{"formula": "tetragonal Dy2Ni2PbSb (113)", "sg": "P-4m2, tetragonal", "case": "no spin", "xc": "r²SCAN", "work function φ [eV]": 3.72}
{"formula": "Sm2MnTiO6", "sg": "P21/c", "xc": "r2SCAN+U", "remark": "4f moments left out", "maximum local magnetic moment [μB]": 4.17, "μ0M [T]": 0.00, "magnetic energy difference ΔE = E_other − EFM (lowest-energy other order) [meV per magnetic atom]": -3}
{"formula": "tetragonal Fe2NiGa", "sg": "I4/mmm, tetragonal", "xc": "r²SCAN", "μ0M [T]": 1.36, "Fermi-level spin polarization [%]": -69, "observed": "Fe2NiGa (inverse Heusler, Hg2CuTi type, F-43m): saturation moment per atom 1.222 μB (SQUID magnetometry)"}
{"formula": "orthorhombic MoRu7", "sg": "Cmm2, orthorhombic", "xc": "GGA-PBEsol", "lowest zone-centre optic mode frequency (negative when imaginary) [cm⁻¹]": 130.3, "λ": 0.477, "electronic MFP λe (T = 300 K) [nm]": 6.167}
{"formula": "orthorhombic Ba2In2O5 (100) deposited on cubic KMnF3 (100)", "xc": "r2SCAN+rVV10", "shortest film–substrate distance [Å]": 2.01}
{"formula": "tetragonal Cs2CrClBr5", "sg": "I4mm, tetragonal", "case": "spins alternating (110) planes", "xc": "r2SCAN+SOC", "magnetization M [μB/atom]": 0.00}
{"formula": "PdAlTe4", "sg": "C2/m", "xc": "GGA-PBEsol", "DOS within ~0.2 eV of EF [states/eV per atom]": 0.470, "G_VRH [GPa]": 20.61, "Hill-averaged Young's modulus [GPa]": 55.44, "ν_VRH": 0.345, "speed of sound (longitudinal, polycrystalline) [km s⁻¹]": 3.499, "S-wave velocity of the polycrystalline material [km s⁻¹]": 1.702}
{"formula": "rhombohedral Na3Sc3TeS8", "sg": "R-3m, rhombohedral", "xc": "r²SCAN", "DOS effective mass md* of the conduction band [m₀]": 2.1, "effective DOS Nc (T = 300 K) [cm⁻³]": 7.9e+19, "gap to the next-higher conduction band [eV]": 0.00, "effective mass of holes [m₀]": 1.1, "hole DOS effective mass [m₀]": 5.3, "hole effective density of states (Nv) at 300 K [cm⁻³]": 3.1e+20}
{"formula": "tetragonal Cs2MoF5", "sg": "P4/mmm, tetragonal", "case": "+1.5% biaxial strain in the (001) plane, other dimensions held", "xc": "PET-OMat-S (machine-learned potential)", "remark": "not the ground state", "lowest zone-centre optic mode frequency (negative when imaginary) [cm⁻¹]": 30.97}
{"formula": "tetragonal NbPd3 (101) deposited on monoclinic BaTi2O5 (10-1)", "xc": "r2SCAN+rVV10", "remark": "this method failed a lab check: work of separation", "ideal work of separation (W_sep) [J m⁻²]": 2.33}
{"formula": "cubic ScNiIrSn", "sg": "F-43m, cubic", "xc": "r²SCAN", "CIELAB lightness L*": 70, "CIELAB red-green coordinate a*": 2, "CIELAB b* (+ yellow, − blue)": -4, "C*ab": 4}
{"formula": "triclinic C20H6F10N2", "sg": "P-1, triclinic", "xc": "r2SCAN+rVV10 shifted to the HSE06 gap", "static refractive index n(0)": 1.96, "high-frequency dielectric constant": 3.85, "n(589 nm)": 2.24, "optical birefringence (λ → ∞)": 0.988, "birefringence Δn at 589 nm": 1.566, "direct absorption edge (α = 1 μm⁻¹) [eV]": 2.64}
{"formula": "monoclinic La2ScIn2", "sg": "C2/m, monoclinic", "xc": "r²SCAN", "normalized volume derivative of the magnetic moment, (V/M)(dM/dV)": 1.43, "bulk modulus −V(∂P/∂V) [GPa]": 48.3}
{"formula": "příbramite (CuSbSe2)", "sg": "Pnma", "case": "(100) surface, ending in 2 Se over Sb, from the bulk band edges", "xc": "HSE", "VBM depth below vacuum [eV]": 5.39, "observed": "CuSbSe2 (Pnma): surface ionisation energy 4.88 eV (hydrazine solution-processed film)"}
{"formula": "CeSbTe", "case": "(001)-oriented slab, about 9 Å thick, with S for the outermost Te", "xc": "r²SCAN", "work function φ [eV]": 4.47}
{"formula": "glassy Al23.5La9.8Mg9.4O53.3N4", "xc": "r2SCAN+rVV10", "remark": "a learned potential made the glass", "optical relative permittivity ε_opt": 3.30, "static dielectric constant": 13.6}
{"formula": "tetragonal Ca2MgPt3Ga4", "sg": "P-4m2, tetragonal", "xc": "r²SCAN", "bulk modulus B [GPa]": 95}
{"formula": "orthorhombic GeAsSe (001) deposited on cubic Bi4Ge3O12 (100)", "xc": "r2SCAN+rVV10", "ideal work of separation (W_sep) [J m⁻²]": 0.285, "shortest film–substrate distance [Å]": 1.75, "potential step due to the interface dipole [eV]": -0.921}
{"formula": "rhombohedral Fe3Si2", "sg": "R-3m, rhombohedral", "case": "-0.75% biaxial strain in the (0001) plane", "xc": "GGA-PBEsol", "atomic volume [Å^3/atom]": 12.0}
{"formula": "tetragonal Ag2GaAlS4", "sg": "I-4, tetragonal", "case": "Ag vacancy defect, site 2c at 0 0.5 0.25, in the growth that favours it most", "xc": "r2SCAN with HSE06 band edges", "remark": "further charges may be stable", "defect formation energy at the valence band maximum (q = +1) [eV]": 1.40, "defect formation energy at the valence band maximum (q = 0) [eV]": 1.00, "defect formation energy at the valence band maximum (q = -1) [eV]": 1.32}
{"formula": "hexagonal Zr5Sn3", "sg": "P63/mcm, hexagonal", "xc": "r²SCAN", "remark": "metallic, and in good metals electrons carry most of the heat", "Pugh's ratio B/G": 1.89, "longitudinal sound velocity vL [km s⁻¹]": 5.05, "transverse sound velocity [km s⁻¹]": 2.81, "average acoustic velocity [km s⁻¹]": 3.13, "θ_Debye [K]": 329, "minimum phonon thermal conductivity [W/m·K]": 0.74}
{"formula": "orthorhombic NbInSb", "sg": "Fddd, orthorhombic", "xc": "r²SCAN", "magnitude of CQ(In) [MHz]": 527, "max. NQR freq. (In) [MHz]": 84.6, "electric field gradient (EFG) Vzz at antimony nuclei [×10²¹ V/m²]": -16.6, "EFG asymmetry (Sb)": 0.97, "magnitude of CQ(Sb) [MHz]": 217, "max. NQR freq. (Sb) [MHz]": 57.8}
{"formula": "Sr2YZrO6", "sg": "P21/c", "xc": "r²SCAN", "elastic stiffness constant C44 [GPa]": 61.1, "elastic stiffness constant C55 [GPa]": 52.0, "elastic stiffness constant C66 [GPa]": 63.7, "elastic stiffness constant C15 [GPa]": -0.8, "elastic stiffness constant C25 [GPa]": 7.3, "elastic stiffness constant C35 [GPa]": -6.9}
{"formula": "hexagonal Sc5Ge3 (0001)", "sg": "P63/mcm, hexagonal", "xc": "r²SCAN", "work function φ [eV]": 2.63}